Calculated properties

HSE06 gives orthorhombic SrScO(BO3) [Pnma] a volume of 12.5 Å³ per atom. r²SCAN gives InHf4N3 [P63/mmc] a volume of 14.1 Å³ per atom. r²SCAN predicts that HfNb5C6 [C2/m] has a volume of 11.4 Å³ per atom. HSE06 predicts that cubic ScMnNiPt [F-43m] has a volume of 15.8 Å³ per atom. PBEsol predicts that orthorhombic Hf2N2Se [Immm] has a volume of 17.3 Å³ per atom. r²SCAN predicts that tetragonal Y3MgRu2 [P4/mmm] has a volume of 22.6 Å³ per atom. r2SCAN+rVV10 gives rhombohedral ordered LuSb0.25As0.75 [R-3m] a volume of 23.9 Å³ per atom. r²SCAN predicts that tetragonal CrCo2Zn [P4/mmm] has a volume of 11.6 Å³ per atom. LAK gives Si7C [P-4m2] a volume of 17.6 Å³ per atom. PBEsol gives rhombohedral Y2TeH4 [R-3m] a volume of 13.3 Å³ per atom. r²SCAN gives cubic Nb6CrGa [Pm-3] a volume of 17.1 Å³ per atom. r²SCAN gives rock-salt ZnO [Fm-3m] (-0.75% uniaxial strain parallel to [001]) a volume of 9.8 Å³ per atom. In the lab, unstrained ZnO (P63mc) shows a volume of 11.90 Å³/atom (298 K, diffraction). r²SCAN predicts that orthorhombic CsRh2O4 [Pmmn] has a volume of 16.1 Å³ per atom. revTPSS gives B1 NaF a volume of 12.7 Å³ per atom. Experiment gives NaF (Fm-3m) a volume of 12.44 Å³/atom (303 K, diffraction). r2SCAN+D4 predicts that rhombohedral Ga4BAs5 [R3m] (+0.5% uniaxial strain parallel to [11-20]) has a volume of 20.8 Å³ per atom. r²SCAN predicts that tetragonal SrMg2Sn2 [P4/nmm] has a volume of 28.1 Å³ per atom. PET-OMAD-S (machine-learned potential) gives monoclinic InNbO4 [P2/c] a volume of 12.1 Å³ per atom. When it is measured, the volume is 11.96 Å³/atom (diffraction). PBEsol gives B1 TaC (under biaxial strain of -0.8% in the (001) plane) a volume of 10.8 Å³ per atom. When unstrained TaC (Fm-3m) is measured, the volume is 11.04 Å³/atom (diffraction). r²SCAN gives orthorhombic MnIr4Al3 [Pmmm] a volume of 13.6 Å³ per atom. r2SCAN+rVV10 gives Ac4Bi2N2S [C2/m] a volume of 30.4 Å³ per atom. SevenNet-0 (machine-learned potential) predicts that La2GaSi3 [C2] has a volume of 22.1 Å³ per atom. MACE-MPA-0 (machine-learned potential) predicts that tetragonal FeCo4AgGa2 [P4/mmm] has a volume of 12.6 Å³ per atom. r2SCANh predicts that monoclinic PbTiO3 [P2/c] has a volume of 16.9 Å³ per atom. When PbTiO3 (P4mm) is measured, the volume is 12.63 Å³/atom (diffraction). r²SCAN predicts that monoclinic YPt2Al3 [C2/m] has a volume of 18.0 Å³ per atom. HSE06 predicts that cubic ordered MgTe0.25Se0.75 [Pm-3m] (under biaxial strain of +2% in the (111) plane) has a volume of 22.5 Å³ per atom. PET-OMAD-S (machine-learned potential) predicts that BaAu3Si [R3m] has a volume of 22.6 Å³ per atom. r²SCAN gives TaNbRu3 [Cmcm] a volume of 15.7 Å³ per atom. PBEsol gives monoclinic ordered Rb2MgI0.5Cl0.5Br3 [C2/m] a volume of 34.3 Å³ per atom. r2SCAN+rVV10 predicts that triclinic MgGe2O5 [P-1] has a volume of 10.0 Å³ per atom. r²SCAN gives Eu3Ag2 [P4/mbm] a volume of 30.7 Å³ per atom. As measured, it has a volume of 32.32 Å³/atom (diffraction). r²SCAN predicts that tetragonal Y4Rh2IrGa [P4/mmm] has a volume of 20.7 Å³ per atom. r²SCAN predicts that La2B4O9 [P-1] has a volume of 10.3 Å³ per atom.